Calculated properties

Calculations on TiRuO4 (I41md, tetragonal) with r2SCAN yield a largest atomic moment of 0.96 μB, a magnetisation of 0.00 T, a size of the spin polarisation at Fermi level of 0.00 % and a lead of parallel spins over the best other order of -128 meV per magnetic atom.
With r2SCAN, we obtain for Mn2Al3 (I4/mmm, tetragonal) a largest atomic moment of 3.07 μB, a magnetisation of 0.00 T, a size of the spin polarisation at Fermi level of 0.00 % and a lead of parallel spins over the best other order of -28 meV per magnetic atom.
Calculations on orthorhombic HoFeO3 with r2SCAN+U (remark: 4f moments left out) yield a largest atomic moment of 3.93 μB, a magnetisation of 0.00 T and a lead of parallel spins over the best other order of -205 meV per magnetic atom. Measurements on HoFeO3 (Pnma) find an ordered moment of 7.5 μB (for Ho, 1.25 K, neutron powder diffraction) and a saturation magnetisation of 0.0091 T (orthorhombically distorted perovskite).
Calculations on Mn2Ni3Si3 (P21/m, monoclinic) with r2SCAN (remark: the magnetic order is undecided) yield a largest atomic moment of 3.31 μB, a magnetisation of 0.40 T, a size of the spin polarisation at Fermi level of 17 % and a lead of parallel spins over the best other order of -2 meV per magnetic atom.
With BEEF-vdW, we obtain for BaGdO2 (R-3m, rhombohedral) (remark: the magnetic order is undecided) a largest atomic moment of 6.77 μB, a magnetisation of 0.00 T, a size of the spin polarisation at Fermi level of 0.00 % and a lead of parallel spins over the best other order of -4 meV per magnetic atom.
With r2SCAN, we obtain for Li2CoNi6Ga3 (I4/mmm, tetragonal) a largest atomic moment of 1.96 μB, a magnetisation of 0.00 T, a size of the spin polarisation at Fermi level of 0.00 % and a lead of parallel spins over the best other order of -5 meV per magnetic atom.
Calculations on NiCo3S4 (P-3m1, trigonal) with r2SCAN+rVV10 yield a largest atomic moment of 1.92 μB.
Calculations on TiCo2Zn (Fm-3m) with r2SCAN yield a largest atomic moment of 1.15 μB, a magnetisation of 0.00 T, a size of the spin polarisation at Fermi level of 0.00 % and a lead of parallel spins over the best other order of -40 meV per magnetic atom.
With r2SCAN+U, we obtain for Ba2CuF6 (Cmce, orthorhombic) (remark: the magnetic order is undecided) a largest atomic moment of 0.79 μB, a magnetisation of 0.09 T and a lead of parallel spins over the best other order of 0.0 meV per magnetic atom.
With HSE06, we obtain for NiAlO2 (C2/m, monoclinic) a largest atomic moment of 0.98 μB and a magnetisation of 0.00 T.
Calculations on Zr6Rh7Al16 (Fm-3m, cubic) with r2SCAN (remark: the magnetic order is undecided) yield a largest atomic moment of 0.16 μB, a magnetisation of 0.00 T, a size of the spin polarisation at Fermi level of 0.00 % and a lead of parallel spins over the best other order of -1 meV per magnetic atom.
With r2SCAN+U, we obtain for BiMg2Fe3O9 (P6322, hexagonal) (remark: the magnetic order is undecided) a largest atomic moment of 3.79 μB, a magnetisation of 0.00 T and a lead of parallel spins over the best other order of -216 meV per magnetic atom.
Calculations on V2SiO5 (P-1, triclinic) with r2SCAN (remark: the magnetic order is undecided) yield a largest atomic moment of 1.47 μB, a magnetisation of 0.00 T and a lead of parallel spins over the best other order of -33 meV per magnetic atom.
With r2SCAN, we obtain for NbMnGe (P-62m, hexagonal) a largest atomic moment of 3.29 μB, a magnetisation of 0.00 T, a size of the spin polarisation at Fermi level of 0.00 % and a lead of parallel spins over the best other order of -37.2 meV per magnetic atom.
With r2SCAN, we obtain for Ba3Ti6Ta2O21 (P63/mcm, hexagonal) (remark: the magnetic order is undecided) a largest atomic moment of 0.14 μB, a magnetisation of 0.06 T and a size of the spin polarisation at Fermi level of 100 %.
With r2SCAN+U+rVV10, we obtain for BaY2NiO5 (Immm, orthorhombic) a largest atomic moment of 1.60 μB, a magnetisation of 0.00 T and a lead of parallel spins over the best other order of -59 meV per magnetic atom.
With r2SCAN, we obtain for cupromolybdite (Cu3Mo2O9) a largest atomic moment of 0.68 μB, a magnetisation of 0.00 T and a lead of parallel spins over the best other order of -17 meV per magnetic atom. In the lab, it shows an ordered moment of 0.74 μB (for Cu, the largest of the copper sites' moments, at 1.6 K, by neutron diffraction, on a powder).
With r2SCAN+U, we obtain for Gd2Ni2O5 (Pbam) a largest atomic moment of 6.89 μB, a magnetisation of 0.00 T and a lead of parallel spins over the best other order of -53.4 meV per magnetic atom.
Calculations on Cu2RhTiO6 (P-1, triclinic) with r2SCAN yield a largest atomic moment of 0.66 μB, a magnetisation of 0.09 T, a size of the spin polarisation at Fermi level of 47 % and a lead of parallel spins over the best other order of -33.4 meV per magnetic atom.
With r2SCAN, we obtain for rhombohedral LaNiO3 a largest atomic moment of 0.98 μB, a magnetisation of 0.21 T, a size of the spin polarisation at Fermi level of 100 % and a lead of parallel spins over the best other order of 13 meV per magnetic atom.
With r2SCAN, we obtain for Fe2Cu (Fmmm) (remark: the magnetic order is undecided) a largest atomic moment of 2.85 μB, a magnetisation of 0.00 T, a size of the spin polarisation at Fermi level of 0.00 % and a lead of parallel spins over the best other order of -1 meV per magnetic atom.
Calculations on Pt4Si (Pmma, orthorhombic) with r2SCAN (remark: the magnetic order is undecided) yield a largest atomic moment of 0.25 μB, a magnetisation of 0.03 T, a size of the spin polarisation at Fermi level of 10 % and a lead of parallel spins over the best other order of 1 meV per magnetic atom.
With r2SCAN, we obtain for NbV27S48 (C2/m) a largest atomic moment of 1.77 μB, a magnetisation of 0.38 T, a size of the spin polarisation at Fermi level of 100 % and a lead of parallel spins over the best other order of 5.8 meV per magnetic atom.
With r2SCAN, we obtain for MnPo7O16 (C2, monoclinic) a largest atomic moment of 2.56 μB, a magnetisation of 0.00 T and a lead of parallel spins over the best other order of -2 meV per magnetic atom.